formula; symmetry; case; experiment; theory; volume per atom [Å³/atom]
vacancy-ordered double perovskite Cs₂TeI₆; -; +1.6% equibiaxial strain in (001); -; SevenNet-l3i5 (machine-learned potential); 50.0
trigonal Al₂Ru₃Ti; P3̄m1, no. 164; -; -; PET-OMAD-S (machine-learned potential); 13.5
B1 LaP; -; -; volume 27.34 Å³/atom (diffraction); r2SCAN; 28.0
rhombohedral Y₂SiCl₂; R3̄m, no. 166; -; -; r2SCAN+rVV10; 26.1
elpasolite GaKCs₂F₆; -; -; -; r2SCAN0; 17.8
hexagonal NiVP; P6̄2m, no. 189; -; -; r2SCAN; 11.7
tetragonal Cd₄Pt₂Ba; P4₂/mnm, no. 136; -; volume 22.34 Å³/atom (293 K, diffraction); r2SCAN; 22.7
hexagonal VAs; P6₃/mmc, no. 194; -; -; r2SCAN; 16.4
NaSr2Cd; Fm-3m; -; -; r2SCAN; 37.5
hexagonal RhZr₆Te₂; P6̄2m, no. 189; -; -; r2SCAN; 21.7
CsCaIBr2; P4/mmm; -; -; PBE; 41.6
rhombohedral WLiCl₆; R3, no. 146; -; -; r2SCAN; 24.9
RbK3Cl4; Pm-3m; -; -; HSE06; 33.3
monoclinic YLaSiI₂; C2/m, no. 12; -; -; r2SCAN+rVV10; 32.6
triclinic PdSr₆Ba₃; P1̄, no. 2; -; -; r2SCAN; 54.5
V3Pb2O9; Cc; -; V3Pb2O9 (P1): volume 13.55 Å³/atom (293 K, diffraction); PBE+U; 14.4